DFT results

Q: What does PBEsol give for Hg3MgS3Se [R3m, no. 160]?
A: The lowest Γ-point phonon frequency excluding acoustic modes (imaginary reported as negative) is 20.09 cm⁻¹.

Q: What does r2SCAN give for C40 VSi2 [P6_222, no. 180] (+2.4% strain along [11-20], no Poisson relaxation)?
A: The lowest Γ-point phonon frequency excluding acoustic modes (imaginary reported as negative) is 157.9 cm⁻¹.

Task: estimate the MACE-MPA-0 (machine-learned potential) result for CuScO2 [Pna21] (on the lattice of CuGaO2).
Answer: lowest Γ-point phonon frequency excluding acoustic modes (imaginary reported as negative) 57.35 cm⁻¹

Q: What does HSE06+D3(BJ) give for C6H8N3S5Re [P-1, no. 2]?
A: The lowest Γ-point phonon frequency excluding acoustic modes (imaginary reported as negative) is 31.74 cm⁻¹.

Q: What does r2SCAN+rVV10 give for Ge5SnS5Te [P3m1, no. 156] (-3.6% biaxial strain in (0001), no Poisson relaxation) (remark: doubtful: it relaxed to a cell whose proportions differ from the given one's by over 8%)?
A: The lowest Γ-point phonon frequency excluding acoustic modes (imaginary reported as negative) is 15.55 cm⁻¹.

Task: estimate the MACE-MPA-0 (machine-learned potential) result for Ta5Mn3 [P4/mmm].
Answer: lowest Γ-point phonon frequency excluding acoustic modes (imaginary reported as negative) 59.24 cm⁻¹

Q: What does r2SCAN give for ZrPo [P6_3/mmc, no. 194]?
A: The lowest Γ-point phonon frequency excluding acoustic modes (imaginary reported as negative) is 75.89 cm⁻¹.

Q: What does PBEsol give for Nb3Co2Cu [P-3m1] (+1% uniaxial strain along [11-20])?
A: The lowest Γ-point phonon frequency excluding acoustic modes (imaginary reported as negative) is 109.0 cm⁻¹.

Task: estimate the LDA result for Mn2N [P6_3/mmc, no. 194] (at 6 gigapascals).
Answer: lowest Γ-point phonon frequency excluding acoustic modes (imaginary reported as negative) 177.7 cm⁻¹

Q: What does MACE-MPA-0+D3(BJ) (machine-learned potential) give for S2As2O9 [P2_1/c, no. 14]?
A: The lowest Γ-point phonon frequency excluding acoustic modes (imaginary reported as negative) is 27.28 cm⁻¹.

Measurements on SnZn2O4 (Fd-3m) find an electronic permittivity of 4.06 (film, optical reflectance) and a refractive index of 2.
Q: What does r2SCAN give for SnZn2O4 [I-42m, no. 121]?
A: The lowest Γ-point phonon frequency excluding acoustic modes (imaginary reported as negative) is 126.4 cm⁻¹, the average ε_∞ is 3.946 and the n_avg (long-wavelength limit, mean over directions) is 1.986.

Q: What does PBEsol give for Ag4ScY [C2/m, no. 12] ((010) plane strained biaxially by +1.5%)?
A: The lowest Γ-point phonon frequency excluding acoustic modes (imaginary reported as negative) is 76.63 cm⁻¹.

Q: What does PBEsol give for SnCaO2S [P4mm, no. 99]?
A: The lowest Γ-point phonon frequency excluding acoustic modes (imaginary reported as negative) is 122.2 cm⁻¹.

Task: estimate the r2SCAN result for CuPt-ordered AlInP2 [R3m, no. 160] (at 1.5 gigapascals).
Answer: lowest Γ-point phonon frequency excluding acoustic modes (imaginary reported as negative) 80.50 cm⁻¹, κ_l,avg (300 K) 43.24 W m-1 K-1, κ_lat ⊥ c at 300 K 49.04 W m-1 K-1, lattice thermal conductivity κ_L along c at 300 K 31.64 W m-1 K-1 and isotopically pure lattice thermal conductivity κ_pure at 300 K, averaged over x, y and z 43.44 W m-1 K-1

Q: What does HSE06 give for Ta3WCo2 [Fmm2] (+1.5% biaxial strain in the (001) plane)?
A: The lowest Γ-point phonon frequency excluding acoustic modes (imaginary reported as negative) is 81.96 cm⁻¹.

Task: estimate the EAM (force field) result for full-Heusler AlFeCo2 ((001) plane strained biaxially by -1%).
Answer: lowest Γ-point phonon frequency excluding acoustic modes (imaginary reported as negative) 195.0 cm⁻¹

Task: estimate the HSE06+D3(BJ) result for S [C2/m, no. 12].
Answer: lowest Γ-point phonon frequency excluding acoustic modes (imaginary reported as negative) -124.6 cm⁻¹

Task: estimate the LDA result for L12 Pt3Zr [Pm-3m, no. 221] ((001) plane strained biaxially by +1.5%).
Answer: lowest Γ-point phonon frequency excluding acoustic modes (imaginary reported as negative) 109.5 cm⁻¹

Q: What does HSE06 give for Co2YGe2 [I4/mmm, no. 139] (+3% biaxial strain in (001), no Poisson relaxation)?
A: The lowest Γ-point phonon frequency excluding acoustic modes (imaginary reported as negative) is 130.3 cm⁻¹.

Task: estimate the HSE06 result for ZnCuPtSr [R3m, no. 160].
Answer: lowest Γ-point phonon frequency excluding acoustic modes (imaginary reported as negative) 68.96 cm⁻¹

Task: estimate the PET-MAD-S 1.6 (machine-learned potential) result for NbGaF6 [Fm-3m, no. 225].
Answer: lowest Γ-point phonon frequency excluding acoustic modes (imaginary reported as negative) -36.67 cm⁻¹

Q: What does r2SCAN+D3(BJ) give for TiHfSe2Te2 [P-3m1, no. 164] (+0.5% [11-20] uniaxial strain)?
A: The lowest Γ-point phonon frequency excluding acoustic modes (imaginary reported as negative) is 26.19 cm⁻¹.

Task: estimate the MACE-MPA-0 (machine-learned potential) result for Fe2LaGe2 [I4/mmm, no. 139] (+0.8% [100] uniaxial strain).
Answer: lowest Γ-point phonon frequency excluding acoustic modes (imaginary reported as negative) 83.17 cm⁻¹

Q: What does PBEsol give for K4HClBr2 [P2/m, no. 10] ((001) plane strained biaxially by +2.25%)?
A: The lowest Γ-point phonon frequency excluding acoustic modes (imaginary reported as negative) is 44.61 cm⁻¹, the average ε_∞ is 2.595 and the n_avg (long-wavelength limit, mean over directions) is 1.611.

Task: estimate the r2SCAN result for Ga2In3AsSb4 [R3m, no. 160].
Answer: lowest Γ-point phonon frequency excluding acoustic modes (imaginary reported as negative) 28.00 cm⁻¹

Q: What does r2SCAN+D3(BJ) give for 1T-PdSe2 [P-3m1]?
A: The lowest Γ-point phonon frequency excluding acoustic modes (imaginary reported as negative) is 125.1 cm⁻¹.

Task: estimate the MACE-MPA-0+D3(BJ) (machine-learned potential) result for TaS2IBr [P-1, no. 2].
Answer: lowest Γ-point phonon frequency excluding acoustic modes (imaginary reported as negative) 60.39 cm⁻¹

Task: estimate the r2SCAN result for Bi2OS2 [Cmc2_1, no. 36].
Answer: lowest Γ-point phonon frequency excluding acoustic modes (imaginary reported as negative) 38.45 cm⁻¹, κ_l,avg (300 K) 1.284 W m-1 K-1 and isotopically pure lattice thermal conductivity κ_pure at 300 K, averaged over x, y and z 1.284 W m-1 K-1

Q: What does PBEsol give for CdRu2Sc3 [P4/mmm, no. 123]?
A: The lowest Γ-point phonon frequency excluding acoustic modes (imaginary reported as negative) is 80.03 cm⁻¹.

Q: What does r2SCAN give for PbSi5 [C2/m, no. 12] ((001) plane strained biaxially by +2.4%)?
A: The lowest Γ-point phonon frequency excluding acoustic modes (imaginary reported as negative) is 42.49 cm⁻¹.

Q: What does PBEsol give for SnNiLuLi [F-43m, no. 216]?
A: The lowest Γ-point phonon frequency excluding acoustic modes (imaginary reported as negative) is 149.0 cm⁻¹.

Task: estimate the r2SCAN result for wolframite TaInO4 [P2/c, no. 13] (shear strain of +4.5% between the [100] and [010] directions).
Answer: lowest Γ-point phonon frequency excluding acoustic modes (imaginary reported as negative) 107.3 cm⁻¹, average ε_∞ 4.481 and n_avg (long-wavelength limit, mean over directions) 2.117